First-principles data

BEEF-vdW predicts that B3N2P [Fmm2, orthorhombic] has a median of the energy distribution of optical transitions of 4.529 eV.
r²SCAN predicts that Mg2Ag7Sn2Sb [Cmmm] has an average partial charge on magnesium by Bader partitioning of 1.55 e, an average partial charge on silver by Bader partitioning of -0.31 e, an average partial charge on tin by Bader partitioning of -0.43 e and an average partial charge on antimony by Bader partitioning of -0.05 e.
r2SCAN shifted to the HSE06 gap predicts that LiIrTl2H6 [P-3m1, trigonal] has an index of refraction at 589 nm for light polarized perpendicular to the c-axis of 2.54 and a n (E ∥ c, λ = 589 nm) of 2.40.
r²SCAN predicts that Rb2Pb4O7 [P-1, triclinic] has an elastic constant C44 of 7.3 GPa, an elastic constant C55 of 26.9 GPa, an elastic constant C66 of 17.9 GPa, an elastic constant C14 of 0.3 GPa, an elastic constant C15 of 0.2 GPa and an elastic constant C16 of 0.1 GPa.
WC gives ordered BaZr0.5Ti0.5O3 [P4mm, tetragonal] (superlattice period 1 + 1) a computed bandgap energy of 2.38 eV. When BaZr0.5Ti0.5O3 (alloy, Pm-3m) is measured, the band gap is 3.3 eV (diffuse reflectance).
r²SCAN gives BaAuZn2Sn [I4mm] a λ at the reflectance dip of 480 nm and a reflectance R(λ_dip) of 54 %.
r²SCAN gives YMo2Fe5Co5 [P-1, triclinic] an average partial charge on yttrium by Bader partitioning of 1.69 e, an average partial charge on molybdenum by Bader partitioning of 0.28 e, an average partial charge on iron by Bader partitioning of -0.02 e and an average partial charge on cobalt by Bader partitioning of -0.43 e.
HSE predicts that ordered GeTe0.75Se0.25 [P2/c, monoclinic] has a computed bandgap energy of 0.59 eV.
r2SCAN+rVV10 with HSE06 band edges predicts that Pnma Sr2Ge(001) on Fm-3m MgSe(100) has a valence-band edge of Sr2Ge above that of MgSe of 2.28 eV and a conduction-band edge of Sr2Ge above that of MgSe of 0.52 eV.
r²SCAN gives Zr3NbAl12 [P4mm, tetragonal] a shear modulus of elasticity of 92.5 GPa, an E of 219 GPa, a Poisson's ratio σ of 0.18, a density ρ of 4.25 g/cm³, a hydrostatic bulk modulus of 115 GPa and an elastic anisotropy (universal index) of 0.08.
r²SCAN predicts that BaCaMgAu2 [I-4m2, tetragonal] has a B0 of 42 GPa.
r2SCAN+U predicts that a (120) slab of Ca8Cr7NbO32 [I222, orthorhombic] (on: anion) has a H adsorption energy at an anion site of -2.91 eV.